ε-TiH₂ by PBEsol → softest optical mode frequency at q = 0 (negative if unstable) 1145 1/cm, average linear thermal expansion coefficient at 300 K 5.406 ppm/K, Grüneisen γ(300 K) 1.105, C_p at 300 K 27.744 J/(mol K), entropy at 298.15 K 26.982 J/(mol K); vs measured: heat capacity = 30.3 J/(mol K) (298.15 K), standard entropy = 29.7 J/(mol K) (298.15 K); TiH2 (Fm-3m): linear thermal expansion coefficient = 12.53 10⁻⁶/K (powder, 303 to 673 K, in-situ EXAFS)
fluorite-type AuGa₂ by r2SCAN with the coupling to phonons → Sommerfeld constant γ from r2SCAN 3.21 mJ/(mol K²); vs measured: Sommerfeld coefficient = 2.7 mJ/(mol K²) (CaF2 type, low-temperature calorimetry)